Experiment gives FeTe (P4/nmm) an ordered moment of 2 μB (for Fe, approximate, slightly off-stoichiometric).
Q: What does r²SCAN+rVV10 give for tetragonal FeTe?
A: The m_spin(Fe) is 3.06 μ_B.

Q: What does r²SCAN+rVV10 give for MgMo6Te6 (space group C2/m, No. 12)?
A: The elastic constant C46 is 7.4 GPa.

Task: estimate the r²SCAN+rVV10 result for P63/mmc GaS(0001) on P6322 SrTa4O11(11-20).
Answer: shortest interfacial contact distance 2.78 Å

Q: What does Boltzmann equation in r²SCAN give for MnZr2Se4 (space group C2/m, No. 12)?
A: The wave-like tunneling fraction of the lattice thermal conductivity at room temperature from the Boltzmann transport equation with r2SCAN is 4.59 % and the mean ratio of phonon line width to phonon frequency at room temperature (DFT-BTE, r2SCAN) is 1.83 %.

Task: estimate the r²SCAN+U shifted to the HSE06 gap result for Li5Ni7O12 (space group C2, No. 5).
Answer: calculated onset–gap separation (E_onset − E_gap) 0.12 eV, direct absorption onset at α = 10 μm⁻¹ 2.30 eV, absorption coefficient at 589 nm from direct transitions 3.6 per μm and photovoltaic efficiency limit of a 0.5 μm film from direct optical transitions 22.1 %

Q: What does LDA give for LaLuTa2O8 (space group C2)?
A: The calculated electronic band gap is 3.96 eV.

Q: What does r²SCAN+rVV10 give for Cs2Pa2USe6 (space group C2/m, No. 12)?
A: The electronic density of states at the Fermi level N(EF) is 0.27 per eV per atom.

Q: What does r²SCAN+rVV10 give for Fr2LaInCl6 (space group Fm-3m, No. 225)?
A: The highest zero-field quadrupole resonance frequency of the Cl nuclei is 1.94 MHz.

Task: estimate the HSE06 result for Sc3TaS7 (space group R-3, No. 148).
Answer: calculated electronic band gap 1.13 eV

Task: estimate the r²SCAN, with independent particles result for Heusler YAu2In (space group Fm-3m).
Answer: extinction coefficient κ of the film at a wavelength of 193 nm 1.76, film refractive index at 193 nm 1.46 and film thickness required to reach an optical density of 3 at 193 nm 62 nm

Task: estimate the r²SCAN+rVV10 result for CoTaO3 (space group R-3) (remark: doubtful).
Answer: hole effective mass (harmonic mean over directions) 5.148 m_e

Q: What does r2SCAN give for Ti2AgAu (space group Pmm2, No. 25) (superlattice with 1/1 periodicity)?
A: The calculated electronic band gap is 0.00 eV.

Task: estimate the r2SCAN result for BaPdZn2 (space group Cmcm, No. 63).
Answer: average volume per atom 23.5 Å3/atom

Task: estimate the HSE06+SOC result for electrons in half-Heusler ScAuSn (space group F-43m, No. 216).
Answer: thermoelectric power (TEP) at room temperature with doping of 1e+18 per cubic centimetre -182 uV/K, thermoelectric power (TEP) at room temperature with doping of 1e+19 per cubic centimetre -329 uV/K, thermoelectric power (TEP) at room temperature with doping of 1e+20 per cubic centimetre -155 uV/K and thermoelectric power (TEP) at room temperature with doping of 1e+21 per cubic centimetre -39 uV/K

Task: estimate the PBEsol+DMFT at 600 K with U = 5.1 eV and a fixed double counting, paramagnetic result for TaCo2Pd (space group R-3m) (u: 5.1, double counting: fixed, kelvin: 600).
Answer: energy gap from paramagnetic DMFT 0.0 eV, m*/m_DFT from DMFT 1.40, electronic specific heat coefficient γ per formula unit from dynamical mean-field theory 14.7 mJ/(mol K²), maximum persistent local moment μ_loc (one Cartesian component, paramagnetic DMFT) 0.30 μ_B and maximum instantaneous local moment along a single axis (DMFT) 1.46 μ_B

When unstrained ZnS (F-43m) is measured, the thermal conductivity is 27 W/(m K) (300 K).
Task: estimate the PBEsol result for zinc-blende ZnS (space group F-43m, No. 216) (+0.8% (110) biaxial strain).
Answer: lowest zone-center optical phonon frequency (negative if imaginary) 272.0 cm-1, lattice thermal conductivity (κxx + κyy + κzz)/3 at room temperature 39.68 W/(m·K) and isotropic average of the lattice thermal conductivity tensor at room temperature in the absence of isotopic disorder 45.13 W/(m·K)